Calculated properties

r2SCAN gives YBCO-124 (Ba2YCu4O8) an atomic volume of 13 A^3/atom. When Ba2YCu4O8 (Cmmm) is measured, the volume is 13.42 Å³/atom (11 K, diffraction).
r2SCAN predicts that V2PtGa (space group P4/mmm) has an atomic volume of 14 A^3/atom.
r2SCAN gives Y4Ga2O9 (space group P2_1/c) an atomic volume of 14 A^3/atom.
BEEF-vdW gives Cu3Ni2AgIn2 (space group R3m) an atomic volume of 15 A^3/atom.
r2SCAN+rVV10 predicts that RbAcSiTe4 (space group P2_1/m) has an atomic volume of 38 A^3/atom.
PBEsol gives NbWFe2Co8 (space group P-4m2) (+0.75% biaxial strain in the (100) plane) an atomic volume of 11 A^3/atom.
r2SCAN gives Li2CuSn (space group F-43m) an atomic volume of 15 A^3/atom. Experiment gives it a volume of 15.49 Å³/atom (diffraction).
PBEsol predicts that SrZnNiSi2N (space group F222) has an atomic volume of 15 A^3/atom.